First-principles data

rhombohedral Ag3TiF7 (R3m), Ti-site Bi, 1/4 substitution / optB88-vdW / calculated width of the largest electronic gap close to E_F 1.780 eV / calculated highest occupied to lowest unoccupied eigenvalue gap 0.000 eV
γ-Ge3N4 (Fd-3m), Ta substituting for Ge (4-fold site), 1 in 12 / HSE06 / calculated width of the largest electronic gap close to E_F 2.886 eV
K2CoF2Br2 (C2/m), Cl substituting for Br, 12.5% Cl / HSE06 / calculated width of the largest electronic gap close to E_F 4.660 eV / calculated highest occupied to lowest unoccupied eigenvalue gap 4.660 eV / total spin moment per cell 12 μ_B / largest local magnetic moment (spin contribution) 2.720 μ_B
tetragonal RaHN (I4mm), N-site O, 1/8 substitution / HSE06 / calculated width of the largest electronic gap close to E_F 1.439 eV / calculated highest occupied to lowest unoccupied eigenvalue gap 0.000 eV
monoclinic LaSe2 (C2/m), Se-site Sb (4-fold site), 1/20 substitution / HSE06 / calculated width of the largest electronic gap close to E_F 0.798 eV / calculated highest occupied to lowest unoccupied eigenvalue gap 0.000 eV; vs experimental value: LaSe2 (P21/c): band gap 1.06 eV (film, optical transmission)
rhombohedral Li2PdTeO6 (R3) / M06-SX / calculated width of the largest electronic gap close to E_F 4.304 eV / calculated highest occupied to lowest unoccupied eigenvalue gap 4.304 eV
tetragonal Fr2PoCl4Br2 (I4/mmm) / r2SCAN / calculated width of the largest electronic gap close to E_F 3.211 eV / calculated highest occupied to lowest unoccupied eigenvalue gap 3.211 eV
tetragonal BaMgO2 (P4/nmm), O-site H (6-fold site), 1/16 substitution / HSE06 / calculated width of the largest electronic gap close to E_F 3.725 eV / calculated highest occupied to lowest unoccupied eigenvalue gap 0.000 eV
cubic perovskite TlMnCl3, Mn-site Fe, 1/6 substitution / HSE06 (remark: doubtful) / calculated width of the largest electronic gap close to E_F 3.849 eV
monoclinic Ga3Al4N7 (Cm), Ga-site Fe (site 3 of 3), 1/6 substitution / DSH / calculated width of the largest electronic gap close to E_F 4.448 eV / calculated highest occupied to lowest unoccupied eigenvalue gap 4.448 eV / total spin moment per cell 5 μ_B / largest local magnetic moment (spin contribution) 4.284 μ_B
rhombohedral ZnSnF6 (R-3) / HSE06 / calculated width of the largest electronic gap close to E_F 6.346 eV / calculated highest occupied to lowest unoccupied eigenvalue gap 6.346 eV
monoclinic In3GaAl4As8 (Cm) / PBEsol / calculated width of the largest electronic gap close to E_F 0.626 eV / calculated highest occupied to lowest unoccupied eigenvalue gap 0.626 eV
trigonal B6PAs3Sb2 (P3m1), neutral vacancy on the P sublattice, 48-atom simulation cell / HSE06 (remark: doubtful: the cell, or its vacuum, may be too small for this result) / calculated width of the largest electronic gap close to E_F 0.882 eV / calculated highest occupied to lowest unoccupied eigenvalue gap 0.882 eV / largest local magnetic moment (spin contribution) 0.343 μ_B
monoclinic MgFeF4 (C2/c) / AM05 / calculated width of the largest electronic gap close to E_F 2.018 eV / calculated highest occupied to lowest unoccupied eigenvalue gap 0.000 eV
beta-InSe (P6_3/mmc), In-site Zr, 1/16 substitution / DD-RSH-CAM (remark: doubtful: the k-mesh, or the interpolation on it, may be too coarse) / calculated width of the largest electronic gap close to E_F 0.996 eV / total spin moment per cell 0.500 μ_B / largest local magnetic moment (spin contribution) 0.214 μ_B; vs experimental value: InSe (P63/mmc): band gap 1.34 eV (as the energy of the lowest free exciton, at 17 K, by optical absorption, on a single crystal)
Sr2TiPbO6 (P21/c) / HSE06 / calculated width of the largest electronic gap close to E_F 3.340 eV / calculated highest occupied to lowest unoccupied eigenvalue gap 3.340 eV
β-B3Si, B-site Cr (site 2 of 4), 1/24 substitution / B1WC / calculated width of the largest electronic gap close to E_F 1.090 eV / calculated highest occupied to lowest unoccupied eigenvalue gap 1.090 eV / total spin moment per cell 3 μ_B / largest local magnetic moment (spin contribution) 2.790 μ_B; vs experimental value: undoped B3Si (Imma): band gap 2.0 eV (diffuse reflectance)
monoclinic AuAgS4 (P2/c) / r2SCAN / calculated width of the largest electronic gap close to E_F 0.521 eV / calculated highest occupied to lowest unoccupied eigenvalue gap 0.521 eV
rhombohedral CaI2 (R-3m) / HSE06+D3(BJ) / calculated width of the largest electronic gap close to E_F 4.585 eV / calculated highest occupied to lowest unoccupied eigenvalue gap 4.585 eV; vs experimental value: CaI2 (P-3m1): band gap 6.0 eV
tetragonal AgBiOSe (P4/nmm), neutral vacancy on the Se sublattice, 32-atom simulation cell / HSE06 / calculated width of the largest electronic gap close to E_F 0.811 eV / calculated highest occupied to lowest unoccupied eigenvalue gap 0.811 eV; vs experimental value: undoped AgBiOSe (P4/nmm): band gap 0.96 eV (powder, optical characterization)
monoclinic Ga3Al3AsSb5 (Pm) / r2SCAN / calculated width of the largest electronic gap close to E_F 0.662 eV / calculated highest occupied to lowest unoccupied eigenvalue gap 0.662 eV
orthorhombic ZnSO4 (Pnma), O-site As (site 2 of 3), x_As = 6.25% / SCAN0 (remark: doubtful) / calculated width of the largest electronic gap close to E_F 3.139 eV
orthorhombic In2GaBAs4 (Pmm2), neutral O interstitial defect, 32-atom simulation cell / TPSSh / calculated width of the largest electronic gap close to E_F 0.836 eV / calculated highest occupied to lowest unoccupied eigenvalue gap 0.836 eV
trigonal Cd7HgS2Se6 (P3m1) / M06-HF / calculated width of the largest electronic gap close to E_F 6.355 eV / calculated highest occupied to lowest unoccupied eigenvalue gap 6.355 eV
tetragonal TiPtO4 (I4_1md), O-site N (next to 2 Pt and 1 Ti), 1/24 substitution / HSE06 / calculated width of the largest electronic gap close to E_F 2.334 eV / calculated highest occupied to lowest unoccupied eigenvalue gap 2.334 eV / total spin moment per cell 1 μ_B / largest local magnetic moment (spin contribution) 0.592 μ_B
Ga2Al2TeSe3 (P3m1) / HSE06+D3(BJ) / calculated width of the largest electronic gap close to E_F 1.433 eV / calculated highest occupied to lowest unoccupied eigenvalue gap 1.433 eV
monoclinic Ge4SeTe3 (Pm) / HSE06 / calculated width of the largest electronic gap close to E_F 0.660 eV / calculated highest occupied to lowest unoccupied eigenvalue gap 0.660 eV
AgAlO2 (Pna21), Sb substituting for Al, 1 in 8 / PBEsol / calculated width of the largest electronic gap close to E_F 1.302 eV / calculated highest occupied to lowest unoccupied eigenvalue gap 1.302 eV; vs experimental value: undoped AgAlO2 (orthorhombic β, Pna21): band gap 2.95 eV
AgCuHgGeTe4 (I-4) / HSE06 / calculated width of the largest electronic gap close to E_F 0.311 eV / calculated highest occupied to lowest unoccupied eigenvalue gap 0.311 eV
orthorhombic MgCd3Te4 (Pmm2), Cd-site Mn (site 1 of 2), 1/12 substitution / HSE06 / calculated width of the largest electronic gap close to E_F 1.938 eV / calculated highest occupied to lowest unoccupied eigenvalue gap 1.938 eV / total spin moment per cell 5 μ_B / largest local magnetic moment (spin contribution) 4.487 μ_B
Al8P7As (Pm) / r2SCAN+D3(BJ)-ATM / calculated width of the largest electronic gap close to E_F 1.735 eV / calculated highest occupied to lowest unoccupied eigenvalue gap 1.735 eV
ilmenite-type ZnSnO3 (R-3), Na substituting for Zn, 1 in 8 / HSE06 / calculated width of the largest electronic gap close to E_F 3.188 eV / calculated highest occupied to lowest unoccupied eigenvalue gap 0.000 eV / total spin moment per cell 1 μ_B / largest local magnetic moment (spin contribution) 0.104 μ_B; vs experimental value: undoped ZnSnO3 (R-3): band gap 3.7 eV (powder, optical absorption)